According to MVS, the (110) face of Ti3Te4 (C2/m, no. 12) (3.6 Å slab) has a calculated band gap of 0.00 eV. At the hybrid DFT (HSE06) level, RuS2 (P4_2/mnm, no. 136) shows a calculated band gap of 0.00 eV. As measured, RuS2 (laurite, Pa-3) has a band gap of 1.4 eV (approximate value). At the hybrid DFT (HSE06) level, Ba3Pt4Sb4 (Immm, no. 71) shows a calculated band gap of 0.00 eV. According to TPSS, AgPS (Pnma, no. 62) ([010], [100] shear strain component = +1.5%) has a calculated band gap of 0.21 eV. At the hybrid DFT (HSE06) level, ZnAlVO4 (Imma, no. 74) shows a calculated band gap of 2.76 eV. According to hybrid DFT (HSE06), Cs2LiLaF6 (Fm-3m, no. 225) has a calculated band gap of 9.19 eV. According to hybrid DFT (HSE06), CoAsTe (Pmn21) has a calculated band gap of 0.00 eV. According to hybrid DFT (HSE06), SrTa2O6 (P-31m, no. 162) has a calculated band gap of 6.06 eV. In experiments on SrTa2O6 (Pnma), the band gap is 4.4 eV (powder, diffuse-reflection absorption spectroscopy). At the hybrid DFT (HSE06) level, SrCuInS3 (Cmcm, no. 63) (-1.5% strain along the [001] axis, no transverse cell relaxation) shows a calculated band gap of 1.63 eV. At the evGW@r²SCAN level, C7H8N4S (P2_1, no. 4) shows a calculated band gap of 5.53 eV. At the DFT-PBEsol level, W3Co3Al2 (R32, no. 155) shows a calculated band gap of 0.00 eV. At the DFT (r2SCAN) level, La2Zr2O7 (Fd-3m, no. 227) shows a calculated band gap of 4.56 eV. According to HSEsol, NbCoCu4 (F-43m, no. 216) (+1.5% (001) biaxial strain) has a calculated band gap of 0.00 eV. According to r²SCAN0, tolbachite (CuCl2) (C2/m, no. 12) has a calculated band gap of 4.33 eV. According to DFT (r2SCAN), A-site-ordered perovskite SrCu3Ru4O12 has a calculated band gap of 0.00 eV. At the HSE06+D3(BJ) level, SnPt2S2Se4 (P3m1) (+0.75% uniaxial strain along [0001]) shows a calculated band gap of 0.00 eV.